Simulation summary

With HSE06 hybrid DFT, we obtain for orthorhombic ZrCaO3 [Pnma, orthorhombic] (at 8 gigapascals) a theoretical band gap of 5.79 eV.
Calculations on Nb2MoWSe8 [Pm] (-2% biaxial strain in the (001) plane) with rev-vdW-DF2 yield a V/N of 20.5 Å³ per atom.
Calculations on Ga2Mg4Sr [Cmmm, orthorhombic] with r2SCAN meta-GGA yield a DOS at E_F of 0.40 per eV per atom.
With r2SCAN+rVV10 shifted to the HSE06 gap, we obtain for C2H3InO5 [I-42d, tetragonal] a static refractive index n(0) of 1.63, a high-frequency dielectric constant ε_∞ of 2.65, a real refractive index (589 nm) of 1.64, a double refraction at long wavelengths of 0.068, a birefringence at 589 nm of 0.072 and an Abbe number of 52.
With r2SCAN+rVV10, we obtain for InAg3Sb2 [Cmcm, orthorhombic] a ΔH_f of 0.07 eV/atom.
With DFT (PBEsol), we obtain for SnBa4F10 [I4/m, tetragonal] a ΔH_f of -3.58 eV/atom.
With r2SCAN meta-GGA, we obtain for BiHf [Cmcm, orthorhombic] a Hf 5d orbital occupancy per atom of 3.1, a Hf 5d-band center vs. E_F (occupied states) of -1.86 eV, a Bi 6s orbital occupancy per atom of 1.6, a Bi 6s-band center vs. E_F (occupied states) of -11.29 eV, a Bi 6p orbital occupancy per atom of 3.5 and a Bi 6p-band center vs. E_F (occupied states) of -3.07 eV.
Calculations on VNbCl6 [P-31m, trigonal] with r2SCAN + spin-orbit coupling yield a total spin magnetisation (μ₀M_spin) of 0.12 T.
With r2SCAN meta-GGA, we obtain for W0.62Si0.38 glass (remark: a learned potential made the glass; this method failed its lab check) a sum of electronic and vibrational thermal conductivities at 300 K of 4.34 W/(m K), a κ_e at 300 K of 3.86 W/(m K) and a lattice thermal conductivity κ_L at 300 K of 0.49 W/(m K).
With r2SCAN meta-GGA, we obtain for MgZr2Au [P4mm] (remark: metallic, and in good metals electrons carry most of the heat) a Wiedemann–Franz estimate of κ_e at T = 300 K of 33 W/(m K), a K/μ of 1.95, a longitudinal sound velocity of 4.22 km/s, a transverse wave speed c_T of 2.33 km/s, an average acoustic velocity of 2.60 km/s, a Debye temperature of 280 K and a glass limit of κ_lat of 0.65 W/(m K).
With DFT (PBEsol), we obtain for Rb2GeBr4 [I4/mmm] (on the lattice of Cs2GeBr4) a c33 of 17.39 GPa, a c44 of 4.85 GPa, a ν (Hill average) of 0.254, a polycrystalline longitudinal elastic wave velocity v_l of 2.499 km/s, a transverse wave speed c_T in a polycrystalline solid of 1.435 km/s and a Debye characteristic temperature from elastic data of 141.3 K.
With r2SCAN shifted to the HSE06 gap, we obtain for Ni4Zr2HfSb4 [I-42m, tetragonal] a theoretical offset of the absorption onset above the band gap of 0.62 eV, a direct absorption onset at α = 10 μm⁻¹ of 1.74 eV, a direct contribution to the absorption coefficient at 589 nm of 35 per μm and an ideal solar cell efficiency for a 0.5 μm thick absorber with direct absorption only of 15.5 %.
With r2SCAN meta-GGA, we obtain for Cr2PdAu6 [C2/m] a Cr 3d contribution to N(E_F) in states per eV per Cr atom of 0.41, a Pd 4d contribution to N(E_F) in states per eV per Pd atom of 0.28 and an Au 5d contribution to N(E_F) in states per eV per Au atom of 0.070.
With r2SCAN meta-GGA, we obtain for ZrAg2CaF8 [Pmmm, orthorhombic] a V/N of 13.9 Å³ per atom.
With r2SCAN+rVV10, we obtain for RbBeTiTe3 [P21/m] a magnetic moment per atom of 0.17 μB/atom.
With r2SCAN+U, we obtain for 2H-NiCsF3 a Cs RMS displacement per axis at 0 K of 0.050 Å, a Ni RMS displacement per axis at 0 K of 0.046 Å and a F RMS displacement per axis at 0 K of 0.066 Å.
Experimentally, unstrained ZrS2 (1T octahedral layered, P-3m1) has a band gap of 1.68 eV. With RS-DDH, we obtain for ZrS2 [P6_3mc, hexagonal] (biaxially strained by -4.5% in the (0001) plane, cell otherwise fixed) a theoretical band gap of 1.06 eV.
Calculations on AgCuCdSiS4 [I-4] with MACE-MPA-0 (machine-learned potential) (remark: without LO-TO splitting) yield a highest Γ-point phonon frequency of 459 cm^-1.
Calculations on the (100) surface of BaCaSb4 [Pm] (ending in Ba over Sb) with r2SCAN+rVV10 yield a work function φ of 1.90 eV.
With r2SCAN meta-GGA, we obtain for Ga8PdZr2 [P4/mmm, tetragonal] an ω_p of 4.88 eV, a root-mean-square Fermi velocity of 7.60 ×10⁵ m/s, a ρ_0 × λ of 16.4 ×10⁻¹⁶ Ω m², a minimum unscreened plasma frequency of 3.36 eV, a largest principal value of ω_p of 5.49 eV and a ρ × λ (best axis) of 13.3 ×10⁻¹⁶ Ω m².
With r2SCAN+rVV10 with HSE06 band edges, we obtain for Cr on In's site in InAsS4 [I-4] (remark: further charges may be stable) a zero-phonon line for hole capture in charge state -1 of 1.91 eV, a Franck-Condon shift d_FC for capture of a hole by a center of charge -1 of 0.52 eV, an average phonon energy ⟨ħω⟩ for hole trapping at a defect of charge -1 of 28 meV, a lower-bound Huang-Rhys factor for capture of a hole by the defect with charge -1 of 18.9, a classical energy barrier for hole capture by multiphonon emission at charge -1 of 0.92 eV and a luminescence band maximum for radiative capture of a hole by the defect with charge -1 of 1.39 eV.
Calculations on Bi2TeS2 [R3m] with HSE06 hybrid DFT yield a theoretical minimum direct band gap of 1.21 eV.
Calculations on Pt2ScY [P4/mmm, tetragonal] with r2SCAN meta-GGA yield a ΔH_f of -1.28 eV/atom.
Calculations on Pm-3m MgAg(110) on Amm2 BaTiO3(010) with r2SCAN+rVV10 with HSE06 band edges (remark: this method failed a lab check: a barrier's change between two metals on one substrate) yield a Schottky barrier Φ_n of 0.12 eV and a Schottky barrier Φ_p of 3.39 eV.
With r2SCAN+rVV10 with HSE06 band edges, we obtain for a v_Sn center in berndtite (SnS2) [P-3m1, trigonal] (at the allowed chemical potentials that minimize its formation energy) a defect formation enthalpy with the Fermi energy at midgap of 2.39 eV.
Calculations on MoTeS [R3m, rhombohedral] (300 K) with r2SCAN+rVV10 yield a heat-carrier mean free path (median) of 110 nm, a median v_g (heat carriers) of 2.6 km/s and a median heat-carrier lifetime of 35 ps.
With r2SCAN+rVV10, we obtain for GaSe [P-6m2] a Δa/a (%) per 1% ΔV/V of 0.14 and a percentage change in lattice constant c for a volume change of 1% of 0.71.
Calculations on electrons in Te3Se4 [C2/m, monoclinic] with r2SCAN + spin-orbit coupling (remark: The undoped crystal's own electrons and holes change the coefficient by 10 μV/K or more up to 10²¹ per cm³ at 300 K, up to 10²¹ at 600 K and up to 10²¹ at 900 K, and the second set's often at heavier doping and lower temperature too. Those values, of which some even have their sign reversed, hang on the overlap, and on giving electrons and holes the same relaxation time. r2SCAN can close a real gap. HSE06 gives these bands no gap) yield a S at carrier concentration 1e+18 cm⁻³ and T = 900 K of 10 μV K⁻¹, a S at carrier concentration 1e+19 cm⁻³ and T = 900 K of 10 μV K⁻¹, a S at carrier concentration 1e+20 cm⁻³ and T = 900 K of 10 μV K⁻¹ and a S at carrier concentration 1e+21 cm⁻³ and T = 900 K of 19 μV K⁻¹.
Calculations on ZnCu2GeTeS3 [Cm, monoclinic] with r2SCAN meta-GGA yield a theoretical minimum direct band gap of 0.44 eV and a theoretical band-gap energy (incl. SOC) of 0.43 eV.
Calculations on YF3 (111) covered by RuAl (110) with r2SCAN+rVV10 (remark: this method failed a lab check: a work of adhesion's change between two substrates) yield a W_sep of 0.70 J/m², a work of adhesion W_ad (at most 2γ_metal) of 0.70 J/m² and a contact angle (CA) of 138 °.
With r2SCAN meta-GGA, we obtain for CoPt9In2 [P4/mmm] a μ_Co of 2.36 μB.
Calculations on MgCu2Ga3 [Immm] with r2SCAN meta-GGA yield a ΔH_f of -0.11 eV/atom.